First-principles data

Within HSE06 hybrid DFT, Na3Tl2I5 [R-3m] is found to have a calculated band gap of 3.47 eV.

Tb6OsI10 [P-1] (at a temperature of 600 K) was studied in r2SCAN+rVV10, where its frequency below which heat is carried (50%) equals 19 cm-1 and its frequency below which heat is carried (90%) equals 55 cm-1.

Ca2SiO4 [Pna2_1] was studied in r2SCAN meta-GGA, where its density equals 3.17 g/cm³, its energy above competing phases equals 21 meV/atom and its cohesive energy equals 6.19 eV/atom. Experimentally, it has a density of 3.14 g/cm³ (α'L).

CoGeSi [P2_1/m] was studied in AM05, where its density of states within about 0.2 eV of the Fermi level equals 0.295 states/eV per atom.

Within DFT (PBEsol), Cu3AsTe2Se2 [C2] is found to have a calculated band gap of 0.00 eV.

Within r2SCAN+U, MnH2Se2O8 [P2_1/c] is found to have a volume of 12.9 Å³ per atom. In experiments on it, the volume is 12.77 Å³/atom (diffraction).

chalcopyrite LiGaSe2 was studied in r2SCAN meta-GGA (remark: without LO-TO splitting), where its top optical phonon equals 340 cm⁻¹.

Within r2SCAN meta-GGA, La4RuRh2 [C2/m] is found to have a superconducting gap of 0.025 meV, a London penetration depth of 89 nm, a coherence length of 2300 nm, a Sommerfeld coefficient with phonon enhancement of 11 mJ/(K² mol of formula units), a states of both spins at Fermi level of 0.46 per eV per atom and a plasma energy of 2.6 eV.

Cu2HgSiSeS3(110) surface [Cm] (terminated by half a layer of Hg, with S beneath, from the bulk band edges) was studied in r2SCAN meta-GGA, where its surface ionization energy equals 5.05 eV.

Within r2SCAN meta-GGA, Li2Sn [Cmcm] is found to have a reflectance (450 nm) of 56 %, a reflectance (550 nm) of 60 %, a reflectance (633 nm) of 56 % and a reflectance (650 nm) of 55 %.

Within r2SCAN meta-GGA, YPd3 [I4/mmm] is found to have an electrons per atom (filled shells, Y 4d) of 1.9, a band centre from the Fermi level (filled shells, Y 4d) of -2.96 eV, an electrons per atom (filled shells, Pd 4d) of 9.3 and a band centre from the Fermi level (filled shells, Pd 4d) of -2.77 eV.

CoSb2O6 [P4_2/mnm] was studied in r2SCAN, corrected for spin-orbit coupling, where its energy of formation equals -1.51 eV per atom.

cubic La2O3 [Ia-3] was studied in HSE06 hybrid DFT, where its lattice constant a equals 11.347 Å. As measured, it has a = 11.42 Å (cubic, Mn2O3 type).

AgIn2PSe2 [I-4m2] ((001) biaxial strain, ε = +0.5%) was studied in PET-MAD-S 1.6 (machine-learned potential), where its lowest optical phonon at the zone centre (negative if imaginary) equals 31.72 cm⁻¹.

Within r2SCAN+rVV10 with HSE06 band edges, ZnSe (110) deposited on Cu2HgGeS4 (001), lattice match 2 is found to have a valence offset (film less substrate) of -0.508 eV and a conduction offset (film less substrate) of 0.750 eV.

Within r2SCAN meta-GGA, La2Cu2O5 [Pbam] is found to have a mean electron mass of 1.70 electron masses.

RbNpN2 [C2/m] was studied in r2SCAN shifted to the HSE06 gap, where its calculated onset above band gap equals 0.03 eV, its onset of direct absorption at 10 per μm equals 2.46 eV, its direct absorption at 589 nm equals 0.00 per μm and its efficiency of an ideal solar cell 0.5 μm thick by direct absorption equals 19.3 %.

Within r2SCAN meta-GGA, Li6CeU2N6 [P-3] is found to have a states at Fermi level with spin-orbit coupling of 0.37 per eV per atom.

La2CoZnIn [P4/mmm] was studied in r2SCAN meta-GGA, where its electrons per atom (filled shells, Zn 3d) equals 10, its band centre from the Fermi level (filled shells, Zn 3d) equals -6.82 eV, its electrons per atom (filled shells, In 5s) equals 1.3, its band centre from the Fermi level (filled shells, In 5s) equals -5.10 eV, its electrons per atom (filled shells, In 5p) equals 2.2 and its band centre from the Fermi level (filled shells, In 5p) equals -1.11 eV.

Cu2ZnGeTeS3(20-1) surface [Cm] (Cu2TeS-terminated, with Zn beneath and, on the other side, Ge-terminated, with 2 S beneath) was studied in r2SCAN meta-GGA, where its mean surface energy equals 0.46 J/m² and its mean tensile surface stress averaged over directions equals 1.0 N/m.

LaSn3P4 [Pm-3m] was studied in DFT (PBEsol), where its shear modulus (Hill average) equals 36.47 GPa, its Young's modulus (Hill average) equals 94.20 GPa, its highest zone-centre vibration of the computed cell equals 316.8 cm⁻¹, its Poisson's ratio (Hill average) equals 0.291, its longitudinal speed of sound in a polycrystal equals 4.704 km/s and its transverse speed of sound in a polycrystal equals 2.552 km/s.

Within r2SCAN meta-GGA, MoO2(001) surface [Pnma] is found to have a surface energy of 1.63 J/m².

Cs2MgInSb2 [Ibam] was studied in r2SCAN+rVV10, where its plasma frequency equals 2.18 eV, its rms Fermi velocity equals 7.21 ×10⁵ m/s, its resistivity times mean free path equals 75.0 ×10⁻¹⁶ Ω m², its lowest plasma frequency equals 0.09 eV, its highest plasma frequency equals 2.96 eV and its resistivity times mean free path along best axis equals 40.8 ×10⁻¹⁶ Ω m².

Within r2SCAN+rVV10, the (001) surface of Sr2In3Bi3 [Pmmm] (ending in 2 Bi over Sr) is found to have a work function of 4.63 eV.

Zr5Ga2Sn [I4/mcm] was studied in r2SCAN meta-GGA, where its magnetisation equals 0.26 T and its spin polarisation at Fermi level equals -16 %.

Within HSE06 with spin–orbit coupling, mobile electrons in La2Ti3O9 [P-1] is found to have a highest power factor over relaxation time (300 K) of 10 ×10¹⁰ W/(m K² s), a highest power factor over relaxation time (600 K) of 15 ×10¹⁰ W/(m K² s) and a highest power factor over relaxation time (900 K) of 17 ×10¹⁰ W/(m K² s).

a film of TaC (100) on Bi4Te3 (01-15) was studied in r2SCAN+rVV10 (remark: this method failed a lab check: work of separation), where its work of separation equals 0.87 J/m².

Within r2SCAN meta-GGA, EuGa2Al2 [I4/mmm] is found to have an electrons per atom (filled shells, Eu 5d) of 1.7, a band centre from the Fermi level (filled shells, Eu 5d) of -3.30 eV, an electrons per atom (filled shells, Eu 4f) of 6.8, a band centre from the Fermi level (filled shells, Eu 4f) of -0.61 eV, an electrons per atom (filled shells, Ga 4s) of 1.0 and a band centre from the Fermi level (filled shells, Ga 4s) of -7.37 eV.

Within HSE06 with spin–orbit coupling, p-type conduction in MgAuO2 [Cmmm] is found to have a Seebeck coefficient at 600 K (doping 1e+18 per cm³) of 207 μV/K, a Seebeck coefficient at 600 K (doping 1e+19 per cm³) of 247 μV/K and a Seebeck coefficient at 600 K (doping 1e+20 per cm³) of 118 μV/K.

Na3Dy2AcTe6 [C2/m] was studied in r2SCAN+rVV10 (remark: 4f levels left out), where its energy above hull equals 12 meV/atom, its density equals 5.86 g/cm³ and its formation energy with spin-orbit coupling equals -1.567 eV/atom.

Within r2SCAN meta-GGA, MoTaW4 [Cmmm] is found to have a lowest optical phonon at the zone centre (negative if imaginary) of 151.2 cm⁻¹.

Within SOGGA, MnAg3 [P4/mmm] is found to have a density of states within about 0.4 eV of the Fermi level of 0.561 states/eV per atom and a largest spin moment on one atom of 4.035 μB.